Simulation summary

| Formula | Symmetry | System | Theory | Remark | Result | measured |
|---|---|---|---|---|---|---|
| AgCuPS4 | I-4 | - | r²SCAN | - | modulus of elasticity in shear 13.1 GPa; E 35.7 GPa; Poisson coefficient 0.37; density ρ 3.63 g/cc; K 44.0 GPa; universal anisotropy index A^U 0.64 | - |
| Ni4B3 | Pnma | single point on the r2SCAN geometry | RPA | - | crystal cohesive energy 5.02 eV atom⁻¹ | - |
| BaMgO2 | P4/nmm | negative charge carriers (e⁻) | HSE06+SOC | - | 900 K Seebeck coefficient when doped to 1e+18 carriers per cubic centimeter -561 μV K⁻¹; 900 K Seebeck coefficient when doped to 1e+19 carriers per cubic centimeter -364 μV K⁻¹; 900 K Seebeck coefficient when doped to 1e+20 carriers per cubic centimeter -179 μV K⁻¹ | - |
| Cs3Rb2OsO6 | C2/m | - | r²SCAN | - | conduction-band effective mass 2.80 m₀ | - |
| C20H18I4N4O2 | P-1 | - | r2SCAN+rVV10 shifted to the HSE06 gap | - | refractive index at 589 nm in a direction 14° from the a axis 0.23; index of refraction at 24° to the b-axis for a wavelength of 589 nm 1.66; refractive index (589 nm, 35° from c) 2.13 | - |
| C12H14CoN4O6 | P-1 | - | r2SCAN+rVV10 | - | B0 18 GPa | - |
| Ba2Si5N8 | Pmn21 | K_{Ba}, 2a (0, 0.14, 0.37) | HSE06 | further charges may be stable | (0/-) CTL above the VBM 0.61 eV; (0/-) CTL below the CBM 3.52 eV | - |
| CuIn5S4Se4 | P-42m | - | GGA-PBEsol | without LO-TO splitting | highest-frequency Γ mode without LO–TO splitting 312 1/cm | - |
| calcium chromate(VI) | I41/amd | - | r²SCAN | - | Cr quadrupolar coupling constant CQ (absolute value) 5.33 MHz; Cr NQR frequency ν_NQR (highest line) 2.66 MHz; principal EFG component Vzz at the O site 3.57 ×10²¹ V/m²; oxygen electric field gradient (EFG) asymmetry parameter 0.15; O quadrupolar coupling constant CQ (absolute value) 2.21 MHz; O NQR frequency ν_NQR (highest line) 0.660 MHz | quadrupole coupling = 4.55 MHz (for Cr, for ⁵³Cr, at 295 K, by nuclear magnetic resonance) |
| La2Ni3AgSn4 | P-4m2 | - | r²SCAN | - | λ at the reflectance dip 410 nm; dip reflectivity R_dip 38 % | - |
| BaLa2YRu | P4/mmm | - | r²SCAN | - | ρλ product along the least favorable axis 23.4 ×10⁻¹⁶ Ω m² | - |
| indium monobismuthide | P4/nmm | (100) biaxial strain, ε = +4.5% | r²SCAN | - | cell volume per atom 33.0 Å^3/atom | unstrained InBi (P4/nmm): volume = 29.88 Å³/atom (diffraction) |